Simulation summary

Q: What does r2SCAN+rVV10 give for ordered Ta₀.₅Nb₀.₅Se₂ (space group P6̄m2)?
A: The formation energy relative to the convex hull is 0.0 meV per atom, the cohesion energy is 5.29 eV per atom, the mass density is 7.32 g cm⁻³ and the ΔHf (incl. SOC) is -0.970 eV per atom.

Q: What does a hybrid's calculation of manganese's light (HSE06 ΔSCF on r2SCAN+U's structure, scaled to measurement) give for Ba₂Mg₃F₁₀ (space group C2/m)?
A: The luminescence energy of divalent manganese is 2.017 eV.

Q: What does HSE06 hybrid DFT give for a vacancy of O next to a vacancy of Y in cubic Y2O3 (space group Ia-3)?
A: The binding energy Eb for Fermi level in the middle of the gap (energy cost of separating the pair) is 2.82 eV, the binding energy Eb for Fermi level at the conduction band minimum (energy cost of separating the pair) is 0.02 eV and the binding energy Eb for neutral defects (energy cost of separating the pair) is 6.01 eV.

Q: What does r2SCAN meta-GGA give for Rb2PdBrCl2I (space group Amm2)?
A: The ΔHf is -1.49 eV per atom.

Task: estimate the r2SCAN meta-GGA result for RbPb2YF8 (space group Pmmm).
Answer: ΔHf -3.25 eV per atom

Q: What does r2SCAN meta-GGA give for LaAg₂BiO₂Se₂ (space group P4mm)?
A: The me* is 0.21 m0.

Task: estimate the a calculation of effective masses (r2SCAN on HSE06's structure, without spin-orbit coupling) result for BaPt2S3 (space group P41212).
Answer: energy separation between the CBM and the opposite-spin conduction band edge 0.00 eV, splitting between the lowest and next conduction bands at the conduction band minimum 0.40 eV, minimum splitting between the top two valence bands near the VBM 0.04 eV, smallest principal effective mass of holes 1.06 m0, largest principal effective mass of holes 1.55 m0 and absolute VBM offset between spin channels 0.00 eV

Task: estimate the r2SCAN+U+rVV10 result for CoSeO₃·H₂O (space group P2₁/c).
Answer: single-crystal elastic constant C46 3.6 GPa

Q: What does r2SCAN meta-GGA give for VO₂F (space group Cc)?
A: The average atomic basin volume of vanadium from Bader analysis is 6.5 Å3, the average atomic basin volume of oxygen from Bader analysis is 14.4 Å3 and the average atomic basin volume of fluorine from Bader analysis is 13.2 Å3.

Q: What does r2SCAN meta-GGA give for the Na₃NbS₄ (100) surface (space group Fdd2) (outermost layer S, subsurface a half-occupied layer of S and S, from the bulk band edges)?
A: The surface EA is 3.99 eV.

Task: estimate the revTPSS result for cubic Mn₂FeGa (ε_biax = -3% in the (001) plane, all other strains zero) (remark: doubtful).
Answer: density of states within about 0.2 eV of the Fermi energy 0.817 states/eV per atom, Fermi-surface average of vF 1.583 10⁵ m/s, spin polarization near the Fermi level 91.57 % and largest on-site spin moment 2.895 μB

Task: estimate the r2SCAN+rVV10 result for Pna2₁ ZnGeN₂(100)/C2/c BiVO₄(110), fit 4.
Answer: interface separation energy 1.33 J/m^2, shortest interatomic distance across the interface 1.82 Å and interface dipole (ID) 0.772 eV